- ZrMoSi (Pnma): r²SCAN bulk modulus B 187 GPa
- Pd3InSn2 (P6/mmm): MACE-MPA-0 (machine-learned potential) bulk modulus B 88 GPa
- Nb4CoSi (P4/mcc): PBEsol bulk modulus B 205 GPa
- BaSrIrSi (R3m): r2SCAN+rVV10 bulk modulus B 30 GPa
- K₂Mg₃H₈ (Cmmm, #65): r²SCAN bulk modulus B 39 GPa
- MoPtSe₄ (P6̄m2, #187): rVV10 bulk modulus B 38 GPa
- Ca6ZrO8 (Fm-3m): r²SCAN bulk modulus B 108 GPa
- ScV₂O₆ (Pnc2, #30): r2SCAN+U bulk modulus B 170 GPa
- SrCu₂O₂ (I4₁/amd, #141): r²SCAN bulk modulus B 83 GPa
- Mg₂CoH₅ (P4/nmm, #129): r²SCAN bulk modulus B 76 GPa
- La8IrSe4S3 (R-3m): r2SCAN+rVV10 bulk modulus B 75 GPa
- NaTa₃O₈ (P2₁/c, #14): r²SCAN bulk modulus B 127 GPa
- Sc₆FeTe₂ (P6̄2m, #189): r²SCAN bulk modulus B 71 GPa
- Cs₄Tl₄Te₄SeS (P1̄, #2): PET-OMAD-S (machine-learned potential) bulk modulus B 15 GPa
- Fe₅Si₃ (Cmmm, #65): r²SCAN bulk modulus B 251 GPa; vs lab value: Fe5Si3 (P63/mcm): bulk modulus = 172 GPa (Synchrotron XRD to 96 GPa)
- LiAg₆Cd (P4/mmm, #123): r²SCAN bulk modulus B 86 GPa